crystal	space group	case	lab value	functional	remark	result
intermetallic Ru3Al2Sn	P4/mmm, no. 123	-	-	r2SCAN	-	plasma energy 6.46 eV; r.m.s. Fermi speed 5.73 ×10⁵ m/s; product of electrical resistivity ρ and carrier mean free path λ 8.43 ×10⁻¹⁶ Ω m²; smallest principal plasma frequency 6.02 eV; ωp,max 6.67 eV; product of resistivity and electron mean free path along the most favourable axis 8.03 ×10⁻¹⁶ Ω m²
half-Heusler HfNiSn	-	-	-	r2SCAN	-	nearest-neighbour Hf–Ni distance 2.63 Å; nearest-neighbour Ni–Sn distance 2.63 Å
lithium nickel cobalt fluoride Li2NiCoF6	R3, no. 146	-	-	r2SCAN+U shifted to the HSE06 gap	-	refractive index at 589 nm (E ⊥ c) 1.51; n (E ∥ c, λ = 589 nm) 1.50
manganese aluminum chromium selenide MnAlCr2Se6	R3, no. 146	600 K	-	r2SCAN	-	frequency at which the normalised accumulated lattice thermal conductivity for 100 nm crystallites reaches 50% 61 cm⁻¹; frequency at which the normalised accumulated lattice thermal conductivity for 100 nm crystallites reaches 90% 122 cm⁻¹
aluminum oxide AlO	I4/mmm, no. 139	-	-	revPBE0	-	computed band gap Eg 4.47 eV
intermetallic Hf3Mn2Pd (110) surface	P4/mmm, no. 123	film thickness 6.7 Å	-	r2SCAN	doubtful: the reference from which the result counts may be unsound	specific surface energy 1.83 J m-2
CH6MnN10	P21/c, no. 14	-	-	r2SCAN+rVV10	-	principal component of the electric field gradient at the manganese site -0.64 ×10²¹ V/m²; (Vxx − Vyy)/Vzz at the Mn site 0.62; abs(CQ) for Mn 5.08 MHz; highest nuclear quadrupole resonance frequency of manganese 1.43 MHz; principal component of the electric field gradient at the carbon site 4.24 ×10²¹ V/m²; (Vxx − Vyy)/Vzz at the C site 0.02
Ag2SeO4	Fddd, no. 70	-	-	r2SCAN	-	elastic stiffness constant C44 4.9 GPa; elastic stiffness constant C55 15.5 GPa; elastic stiffness constant C66 2.4 GPa
nickel tungsten oxide NiWO4	C2/m, no. 12	-	NiWO4 (P2/c): Curie-Weiss temperature -85 K (along b, by magnetic susceptibility, on a single crystal)	r2SCAN+U	-	TC 8.4 K; mean-field critical temperature 16 K; paramagnetic Curie–Weiss temperature 16 K; magnon bandwidth W 7.9 meV; Dsw 7.6 meV Å²; exchange stiffness 0.08 pJ/m
Rh6CuNiAl4	I4/mmm	-0.75% biaxial strain in the (100) plane	-	PBEsol+DMFT	-	long-time d-shell moment in the paramagnet (maximum over sites) 0.775 Bohr magnetons; largest instantaneous d-electron local moment 1.150 Bohr magnetons
PbIn2CrF8	P-1	-	-	r2SCAN+U	-	In 5p orbital occupancy per atom 0.8; centroid of the occupied In 5p PDOS (E_VBM = 0) -4.00 eV; Cr 3d orbital occupancy per atom 4.3; centroid of the occupied Cr 3d PDOS (E_VBM = 0) -1.21 eV; F 2p orbital occupancy per atom 5.6; centroid of the occupied F 2p PDOS (E_VBM = 0) -4.90 eV
La2Rh3C2	C2/m	-	-	r2SCAN	-	net magnetization 0.00 μB/atom
intermetallic Sc3Co2Ni	P4/mmm, no. 123	-	-	r2SCAN	-	ρ × λ (worst axis) 16.5 ×10⁻¹⁶ Ω m²; charge-current spin polarization Pj 58 %
Mg2Al2S5	P-3m1	Al on S's site, site 2d at 1/3 2/3 0.39	-	HSE06	further charges may be stable	Ec − ε(+3/+1) 1.46 eV; ε(+1/-1) − Ev 1.85 eV; Ec − ε(+1/-1) 1.09 eV; ε(-1/-3) − Ev 2.43 eV; Ec − ε(-1/-3) 0.51 eV
Rb2CrBr2Cl2	Cmce	-	-	r2SCAN+U+rVV10	-	onset of opposite-spin states below the top of the valence band 2.09 eV; onset of opposite-spin states above the bottom of the conduction band 1.98 eV
amorphous zinc silicon indium tungsten oxide (Zn0.55Si0.19In0.17W0.09O1.455)	-	-	-	r2SCAN with HSE06's shift	a learned potential made the glass	computed optical band gap (Tauc) 3.519 eV; refractive index n at λ = 633 nm 1.919